DFT results

Q: What does r²SCAN, from the optical spectrum give for LiSn2As2 [R-3m]?
A: The plasma frequency ω_p of the free electrons is 3.30 eV.

Q: What does r²SCAN, from the optical spectrum give for CaCo2Si2 [I4/mmm]?
A: The plasma frequency ω_p of the free electrons is 4.13 eV.

Task: estimate the r²SCAN, from the optical spectrum result for NiGaGe [F-43m].
Answer: plasma frequency ω_p of the free electrons 7.38 eV

Task: estimate the PBEsol, from the optical spectrum result for Li4Al4Si3 [Immm] (wavelength: 300, thickness: 10).
Answer: plasma frequency ω_p of the free electrons 5.43 eV

Task: estimate the r²SCAN, from the optical spectrum result for 1T-tantalum disulfide.
Answer: plasma frequency ω_p of the free electrons 4.79 eV
When TaS2 (P63/mmc) is measured, the plasma energy is 2.98 eV (single crystal, in the basal plane, in-plane reflectivity).

Task: estimate the r²SCAN, from the optical spectrum result for Li2NiSb [F-43m].
Answer: plasma frequency ω_p of the free electrons 5.37 eV

Task: estimate the PBEsol, from the optical spectrum result for MgHf2N3 [P-3m1] (wavelength: 633, thickness: 10).
Answer: plasma frequency ω_p of the free electrons 4.66 eV

Q: What does r²SCAN, from the optical spectrum give for ThPt2 [I4/mmm]?
A: The plasma frequency ω_p of the free electrons is 5.20 eV.